Q: What does r²SCAN give for MnCuSb (P4/nmm)?
A: The cell volume per atom is 17.9 Å^3/atom.

Task: estimate the a switching path (energies and Berry phases in r2SCAN) result for Li3YF6 (No. 31).
Answer: intrinsic coercive electric field Ec 25.4 MV/cm

Task: estimate the PBEsol result for WNb2CN2 (No. 187) (remark: without LO-TO splitting).
Answer: highest optical phonon frequency at Γ 692 cm-1

Task: estimate the MACE-MPA-0 (machine-learned potential) result for Ta (Im-3m).
Answer: cell volume per atom 18.3 Å^3/atom
In experiments on it, the volume is 18.01 Å³/atom (diffraction).

Task: estimate the r²SCAN result for Sr2CoNbO6 (No. 225).
Answer: mass per unit volume 6.01 g/cc, formation energy with respect to competing phases -21 meV atom⁻¹ and atomization energy per atom 5.94 eV atom⁻¹

Task: estimate the r²SCAN result for LiSi8 (R3m).
Answer: formation enthalpy 0.07 eV atom⁻¹

Q: What does r2SCAN+rVV10 give for CsBiMo2O8 (cesium bismuth molybdate) (No. 147)?
A: The net spin moment is 0.00 μB/atom.

Q: What does r2SCAN+rVV10 give for Tl2MnSnTe4 (No. 121)?
A: The mass per unit volume is 7.07 g/cc, the formation energy with respect to competing phases is -12 meV atom⁻¹ and the atomization energy per atom is 3.09 eV atom⁻¹.

Task: estimate the r2SCAN+rVV10 result for Li4Ca3SnBi2 (I4mm).
Answer: net spin moment 0.00 μB/atom

Q: What does G0W0 from r2SCAN give for MgTa2O6 (magnesium tantalate) (No. 136)?
A: The minimum direct G0W0 band gap (r2SCAN starting point) is 4.84 eV and the Eg,dir − Eg (G0W0 on r2SCAN) is 0.05 eV.
Measurements on it find an optical gap of 4.28 eV (at an unstated temperature, from the absorption edge in transmission, on a single crystal).

Task: estimate the HSE (25% exact exchange in Si, 33% in Ge) defect energies with mass action result for silicon with gallium and phosphorus concentrations of 10^19.75 and 10^16 cm⁻³ respectively, grown at 1200 °C under a hydrogen partial pressure of 10^−4 bar and post-annealed at 600 °C.
Answer: log₁₀ of the valence-band hole concentration in cm⁻³ 19.75, base-10 logarithm of the equilibrium solubility in cm⁻³ 20.06 and chemical potential excess over saturation -0.175 eV

Task: estimate the PBE result for Y5Ru4C8I2 (No. 12).
Answer: mass per unit volume 5.82 g/cc, formation energy with respect to competing phases 80 meV atom⁻¹, atomization energy per atom 6.32 eV atom⁻¹ and total density of states (TDOS) at EF 0.37 per eV per atom

Task: estimate the revPBE+D3(BJ) result for a Pb substitutional on In (Pb_In) in InGaAl2P4 (No. 6) (1/4 substitution) (remark: doubtful: it includes the strain energy of another functional's geometry).
Answer: substitution energy 1.71 eV

Task: estimate the HSE06 result for LiGeON (No. 29).
Answer: computed minimum vertical gap between the valence and conduction bands 5.12 eV

Task: estimate the r2SCAN+rVV10 result for KHSO4·H2O (No. 1).
Answer: mass per unit volume 2.04 g/cc, formation energy with respect to competing phases 39 meV atom⁻¹ and atomization energy per atom 4.00 eV atom⁻¹

Task: estimate the PBEsol result for B1 indium(III) nitride.
Answer: ν_VRH 0.255, polycrystalline longitudinal elastic wave velocity vl 6.117 km/s, polycrystalline transverse sound velocity 3.507 km/s and ΘD (elastic) 498.9 K
Measurements on InN (P63mc) find a Debye temperature of 660 K (calorimetric, fit over narrow temperature range, heat capacity Debye fit).

Task: estimate the PBE result for rutile germania.
Answer: cell volume per atom 9.7 Å^3/atom
In experiments on it, the volume is 9.26 Å³/atom (diffraction).

Task: estimate the HSE06 result for AgReO2F4 (P-421m).
Answer: computed minimum vertical gap between the valence and conduction bands 3.47 eV

Task: estimate the r2SCAN+D4 result for NbI3 (niobium triiodide) (No. 193).
Answer: computed bandgap energy 0.23 eV

Q: What does HSE (25% exact exchange in Si, 33% in Ge) defect energies with mass action give for Ge, doped with 10^20.35 cm⁻³ Ga, grown at 900 °C with 10^−2.5 bar of hydrogen?
A: The log₁₀ of the valence-band hole concentration in cm⁻³ is 20.35.

Q: What does PBEsol give for half-Heusler HfPdSn (No. 216)?
A: The electron effective mass is 0.49 m₀.

Task: estimate the vdW-DF-cx result for Ta2CN (No. 44).
Answer: computed bandgap energy 0.00 eV

Task: estimate the r²SCAN result for LiAlP2S6 (No. 43).
Answer: cell volume per atom 21.9 Å^3/atom

Q: What does PBE give for LaY (P4/nmm)?
A: The cell volume per atom is 34.9 Å^3/atom.

Q: What does HSE06 give for zinc-blende aluminium phosphide (under +1.2% shear between [110] and [001])?
A: The computed bandgap energy is 2.25 eV.
Experimentally, unstrained AlP (F-43m) has a band gap of 2.45 eV (300 K, indirect).

Task: estimate the PBEsol result for ScInN2 (No. 156).
Answer: static dielectric constant κ 13.1

Q: What does r²SCAN give for LiSr2IO6 (No. 12)?
A: The cell volume per atom is 12.4 Å^3/atom.

Q: What does PBE force theorem give for Co6Zn (No. 148) (transition: Curie)?
A: The Curie–Weiss temperature from the magnetic force theorem is 1347 K, the magnon bandwidth from the magnetic force theorem is 635 meV and the magnon stiffness calculated with the force theorem is 580 meV Å².

Task: estimate the HSE06 result for LiCdSb (Pnma).
Answer: computed minimum vertical gap between the valence and conduction bands 0.48 eV

Task: estimate the r²SCAN result for Y2C (diyttrium carbide) (No. 166) (+1.5% strain applied along the [0001] axis) (remark: doubtful).
Answer: intraband plasma energy for polarisation parallel to the c axis 1.407 eV

Q: What does r²SCAN give for TaPt2 (No. 139)?
A: The mass per unit volume is 19.57 g/cc, the atomization energy per atom is 7.25 eV atom⁻¹ and the total density of states (TDOS) at EF is 0.379 per eV per atom.

Task: estimate the r²SCAN result for K7LiSc8Cl16F16 (No. 42) (treated as non-magnetic).
Answer: cell volume per atom 22.0 Å^3/atom